ZrTiO4 in P2/c; HSE06; ΔH_f: -3.4 eV per atom; vs measured: ZrTiO4 (alloy, Pbcn): formation enthalpy -2024 kJ/mol (298 K, oxide-melt solution calorimetry)
ScSe in P6₃/mmc, No. 194; r2SCAN+rVV10; ΔH_f: -1.8 eV per atom
BaThPt2 in Pmmn; r2SCAN+rVV10; ΔH_f: -1.1 eV per atom
PbIBr in Pnma, No. 62; HSEsol; ΔH_f: -0.8 eV per atom
KAg2TaS4 in I-42m; r2SCAN+rVV10; ΔH_f: -0.8 eV per atom
NbReO₆ in I4mm, No. 107; vdW-DF-cx; ΔH_f: -2.1 eV per atom
Cs2As3 in R-3c; r2SCAN+rVV10; ΔH_f: -0.6 eV per atom
Co₃Cu₂Be₂Ga₂ in I4/mmm, No. 139; r²SCAN; ΔH_f: -0.1 eV per atom